Computed values

compound  symmetry  system  experimental value  method  remark  result
Mg₄TaNbN₆  Cm, #8  -  -  PBEsol  doubtful: the cell and its end members may not have kept one structure  excess enthalpy over a mechanical mixture of Cmc21 Mg₂TaN₃ and Cmc21 Mg₂NbN₃ 19.78 meV/atom
Sc₂Co₂₁B₆  Fm-3m, #225  -  -  r2SCAN  -  frequency of the highest phonon mode 565 1/cm; centroid of the phonon DOS 269 1/cm; Debye temperature θ_D from the average phonon frequency 517 K; widest phononic band gap 135 1/cm; E_ZPE 50.1 meV/atom; gravimetric heat capacity at constant volume (298 K) 0.444 kJ/(kg K)
BiCuRuO5  C2/c  -  -  r2SCAN  -  N(E_F) including spin-orbit coupling 0.06 per eV per atom
Pt₃Bi₅Te  P2/m, #10  -  -  r2SCAN+rVV10  -  tellurium electric field gradient (V_zz) 8.30 ×10²¹ V/m²
Ag₃HgVO₄  P1, #1  carriers: electrons  -  HSE06 with spin-orbit coupling where it matters, at 300 K  -  n-type DOS effective mass m_d* at the HSE06 level 0.94 m_e
SrIrZn₂(11-20) slab  R-3m, #166  d_slab = 4.3 Å  -  PBEsol  -  surface energy 0.98 J/m²
Li₄Ga₃Si₃O₁₂Br  P-43n, #218  -  -  r2SCAN  -  4s orbital population per Ga atom (occupied states) 0.5; occupied Ga 4s band centre relative to the VBM -6.18 eV; 4p orbital population per Ga atom (occupied states) 0.8; occupied Ga 4p band centre relative to the VBM -3.79 eV; 3p orbital population per Si atom (occupied states) 0.9; occupied Si 3p band centre relative to the VBM -4.00 eV
Y₂ScIn  P2₁/m, #11  -  -  r2SCAN  -  scandium electric field gradient (V_zz) 0.72 ×10²¹ V/m²; EFG asymmetry parameter η at the Sc site 0.71; magnitude of the Sc quadrupole coupling constant 3.85 MHz; Sc NQR frequency ν_NQR (highest line) 0.781 MHz; indium electric field gradient (V_zz) 1.73 ×10²¹ V/m²; EFG asymmetry parameter η at the In site 0.19
ScNbSb  I4/mmm, #139  -  -  r2SCAN  -  optical absorption per unit volume of a small spherical particle in water between 400 and 700 nm 18 μm²/μm³; optical absorption per unit volume of a small spherical particle in water between 700 and 1350 nm 5.5 μm²/μm³
NaI(100) deposited on Te(10-10)  -  -  -  r2SCAN+rVV10 with HSE06 band edges  -  valence band offset ΔE_v (positive if lower in Te) -1.48 eV; conduction band offset ΔE_c (positive if lower in Te) 2.57 eV
MgPt5P  P4/mmm  -  -  r2SCAN  -  11 component of the elastic stiffness tensor in Voigt notation 315 GPa; 12 component of the elastic stiffness tensor in Voigt notation 209 GPa; 13 component of the elastic stiffness tensor in Voigt notation 145 GPa; 33 component of the elastic stiffness tensor in Voigt notation 337 GPa; 44 component of the elastic stiffness tensor in Voigt notation 69.0 GPa; 66 component of the elastic stiffness tensor in Voigt notation 139 GPa
Ta₄CN(0 1 0) slab  C2/m, #12  d_slab = 4.6 Å  -  r2SCAN  -  surface energy 3.27 J/m²
Ti3InN  C2/m  (010) surface, 8.3 Å film  -  PBEsol  -  work function φ 3.86 eV
Cu₂ZnSnSe₃S  P1, #1  positive charge carriers (holes)  -  r2SCAN with spin–orbit coupling  The undoped crystal's own electrons and holes change the coefficient by 10 μV/K or more up to 10¹⁸ per cm³ at 300 K, up to 10¹⁹ at 600 K and up to 10²⁰ at 900 K, and the second set's often at heavier doping and lower temperature too. Those values, of which some even have their sign reversed, hang on the gap, and on giving electrons and holes the same relaxation time. r2SCAN usually makes a gap too narrow. HSE06 gives these bands a gap of 0.86 eV  thermopower S with 1e+18 carriers/cm³ at 600 K -87 μV K⁻¹; thermopower S with 1e+19 carriers/cm³ at 600 K 250 μV K⁻¹; thermopower S with 1e+20 carriers/cm³ at 600 K 276 μV K⁻¹; thermopower S with 1e+21 carriers/cm³ at 600 K 122 μV K⁻¹
Ca16Hf15TeO48  P1  -  -  r2SCAN  -  calculated electronic band gap 4.39 eV
ZrNb3O6  R-3  (10-11) surface  -  r2SCAN  -  surface energy 1.00 J/m²
Fr₂PtSe₂  Immm, #71  -  -  r2SCAN+rVV10  -  calculated electronic band gap 1.16 eV
chromic iodide  R-3, #148  -  -  r2SCAN+U+rVV10  -  pressure coefficient of the band gap dE_g/dP -64.6 meV/GPa; calculated change in band gap per unit volumetric strain 1.05 eV; calculated derivative of the smallest direct gap with respect to ln V 0.25 eV; volume dependence of the magnetic moment, ∂ln m/∂ln V 0.19; B 16.3 GPa
TiAl(110)/tetragonal BaTiO₃(100) interface  -  -  -  r2SCAN+rVV10  this method failed a lab check: work of separation  ideal work of separation 2.68 J/m²
In3(BF4)F2  Cmcm  -  -  r2SCAN+rVV10  -  monolayer electron affinity 3.54 eV; monolayer thickness between outermost atomic centers 5.83 Å; repeat distance per layer in the bulk 7.70 Å; minimum interatomic separation between neighbouring layers 3.13 Å
SrMg₂O₃(0 1 0) slab  Immm, #71  d_slab = 8.3 Å  -  r2SCAN  -  surface energy 1.08 J/m²
NbNi9Ge2  P4/mmm  -  -  r2SCAN  -  CIELAB lightness 82; a* (CIELAB colour) 1; CIE 1976 b* coordinate 4; C* (CIELAB color) 4
red copper oxide  Imma, #74  -  Cu2O (Pn-3m): volume 12.97 Å³/atom (diffraction)  r2SCAN  -  volume 13.0 Å^3/atom
Ga₇Al₈GeSb₁₆  P1, #1  -  -  HSEsol  -  net magnetization 0.00 μB per atom